## Pd<sub>2</sub>UGe<sub>2</sub> in I4/mmm, #139, (001)-oriented surface, terminated by half a layer of U over Ge
DFT-r2SCAN results
surface formation energy: 1.4 J/m^2

## Al<sub>3</sub>NiRhIrZr<sub>3</sub> in P-6, #174
LDA (VWN) results
electronic DOS in a window of about ±0.2 eV centered on the Fermi energy: 0.488 states/eV per atom

## ZrNpCaO<sub>6</sub> in P-31c, #163
r2SCAN+U results
electron occupation of the 6d subshell per neptunium atom: 1.6
VBM-referenced center of mass of the occupied Np 6d partial DOS: -3.34 eV
electron occupation of the 5f subshell per neptunium atom: 3.5
VBM-referenced center of mass of the occupied Np 5f partial DOS: -1.43 eV
electron occupation of the 4d subshell per zirconium atom: 1.7
VBM-referenced center of mass of the occupied Zr 4d partial DOS: -2.94 eV

## C<sub>20</sub>H<sub>12</sub>ClFO<sub>2</sub>S in P-1, #2
r2SCAN+rVV10 shifted to the HSE06 gap results
photon energy hν at the 1 per micron onset of direct absorption: 3.31 eV
computed absorption onset energy minus bandgap: 0.10 eV
photon energy hν at the 10 per micron onset of direct absorption: 3.33 eV
direct absorption coefficient at 589 nm: 0.00 per μm
η<sub>max</sub> of an ideal 0.5 μm thick solar cell (direct transitions only): 2.1 %

## Ga<sub>2</sub>Nb<sub>3</sub>ZrC<sub>2</sub> in P3m1, #156, neutral missing C atom, 1c site (2/3, 1/3, 0.41), C-rich conditions
DFT-r2SCAN results
formation energy before relaxation: 2.68 eV
change in net magnetic moment: 0.0 μ_B

## antiperovskite Mn<sub>4</sub>N, external pressure of 12 GPa
DFT-HSE06 results
mean atomic volume: 12 Å3/atom
measured: Mn4N (Pm-3m) at ambient pressure: volume = 11.57 Å³/atom (diffraction)

## SnIn<sub>2</sub>ZnP<sub>4</sub> in I-4, #82, (101)-oriented surface
DFT-r2SCAN results
surface formation energy: 0.9 J/m^2

## FeW/amorphous silica stack
r2SCAN with HSE06 band edges results
remark: a learned potential made the glass; doubtful
p-type Schottky barrier: 5.009 eV

## bismuthinite (Bi<sub>2</sub>S<sub>3</sub>) in Pnma, #62, +1.5% equibiaxial strain in (100)
r2SCAN+rVV10 results
harmonic mean of the directional hole effective masses: 1.641 m0

## cobalt(0001) on top of calcium zirconate (001)
r2SCAN+rVV10 with HSE06 band edges results
n-type Schottky barrier: 1.75 eV

## Cs<sub>6</sub>HBr<sub>2</sub>Cl<sub>3</sub> in C2/m, #12
r2SCAN+rVV10 results
ΔE<sub>hull</sub>: 49 meV per atom
cohesive energy: 3.02 eV/atom
theoretical density: 3.49 g/cm^3

## Ba4Ge2Te5Se3 in P1
r2SCAN+rVV10 results
computed energy gap: 1.0 eV